First-principles data

According to r2SCAN meta-GGA, a random substitutional alloy of SrHfxSn1−xO3 (x = 0.625) [I4/mcm, No. 140] (remark: The cell didn't keep the structure that is given, since the atoms of one kind of site moved 0.32 Å together, so its values are those of a distorted form) has an avg. interatomic distance for bonded Hf–O pairs of 2.07 Å and an avg. interatomic distance for bonded Sn–O pairs of 2.06 Å.
When undoped LaNbO4 (monoclinic fergusonite, C2/c) is measured, the band gap is 4.35 eV (powder, UV-vis diffuse reflectance). According to HSE06 hybrid DFT, Sr(La) in monoclinic lanthanum niobate (1-in-4 replacement) has a calculated largest gap near E_F of 5.352 eV, a calculated energy gap between occupied and unoccupied states of 0.000 eV, a total magnetic moment per cell of 1 μ_B and a largest on-site spin moment of 0.111 μ_B.
According to r2SCAN meta-GGA, In3Pd2Mg4 [C2/m, No. 12] has an electric field gradient V_zz at Pd of 3.54 ×10²¹ V/m², an EFG asymmetry parameter η at the Pd site of 0.46, a Pd quadrupolar coupling constant C_Q (absolute value) of 56.5 MHz and a highest Pd NQR frequency of 16.3 MHz.
At the r2SCAN meta-GGA level, GaBi3O6 [P21/c, No. 14] shows a calculated direct-gap volume deformation potential a_V of -0.01 eV and a bulk modulus of elasticity of 140 GPa.
According to evGW@r2SCAN, C7H8N4S [P21] (at 1 GPa) has a calculated bandgap of 5.33 eV.
At the r2SCAN + SOC level, Pt9CoSc2 [P4/mmm, No. 123] shows a Sc orbital moment for magnetization along the c axis of 0.000 μ_B and a Sc orbital magnetic moment (spin quantization axis along a) of 0.002 μ_B.
According to r2SCAN meta-GGA, InZn3Pd4 [R-3m, No. 166] has a partial DOS of Pd 4d states at E_F per eV and Pd atom of 0.27, a partial DOS of Zn 3d states at E_F per eV and Zn atom of 0.008, a partial DOS of In 5s states at E_F per eV and In atom of 0.082 and a partial DOS of In 5p states at E_F per eV and In atom of 0.67.
At the r2SCAN meta-GGA level, RuAlBa2O6 [Fm-3m, No. 225] shows an average volume per atom of 12.3 Å³ per atom.